r²SCAN+rVV10 run on chalcopyrite MgSiAs2, Si-site Pd, 1 out of 16 finished: calculated largest energy gap near the Fermi level = 0.594 eV, calculated E_gap (HOMO-LUMO) = 0.082 eV; vs measured: undoped MgSiAs2 (I-42d): band gap 1.83 eV